First-principles data

PBEsol run on In3CuAg [P3m1] finished: calculated band gap = 0.0 eV
HSE06 run on silver(I) selenite [P31m] finished: calculated band gap = 2.7 eV [experimental value: Ag2SeO3 (P21/c): band gap 3.72 eV (powder, diffuse reflectance)]
HSE06 run on ordered KMnAs0.5P0.5 [P4mm] finished: calculated band gap = 1.9 eV
r2SCAN run on tantalum tetratelluride [P4/mcc] finished: calculated band gap = 0.0 eV [experimental value: band gap 0 eV (metallic, no gap)]
HSE06 run on Ag3TeBr [R3] finished: calculated band gap = 1.7 eV
r2SCAN run on Cr2AgSe3Br [Ima2] finished: calculated band gap = 0.6 eV
PBE0@PBE run on chalcopyrite-type LiPN2, at 15 GPa finished: calculated band gap = 5.7 eV
HSE06 run on Mg2SiO4 [Cmc21] finished: calculated band gap = 6.8 eV [experimental value: Mg2SiO4 (forsterite, Pnma): band gap 7.8 eV]
r2SCAN run on LaAuZn4Si2 [P4/mmm] finished: calculated band gap = 0.0 eV
r2SCAN run on Rb2NaAgH4 [I-4] finished: calculated band gap = 3.1 eV
PBE run on zinc-blende aluminium arsenide finished: calculated band gap = 1.5 eV [experimental value: band gap 2.2 eV (0 K)]
PBE run on SnGaSrH [P3m1], +1.6% biaxial strain in the (0001) plane, other dimensions held finished: calculated band gap = 0.2 eV
LDA run on Mo2W [P-3m1] finished: calculated band gap = 0.0 eV
DD-r²SCANH with spin-orbit coupling run on HfRb2I6 [P4/mnc] finished: calculated band gap = 3.6 eV
GW (G₀W₀@r²SCAN) run on strontium gallate [P2_1], start: r²SCAN finished: calculated band gap = 5.7 eV [experimental value: SrGa2O4 (phase not stated): optical gap 4.7 eV (optical absorption)]
DD-r²SCANH run on Mg2NaPCl2 [P-3m1] finished: calculated band gap = 4.3 eV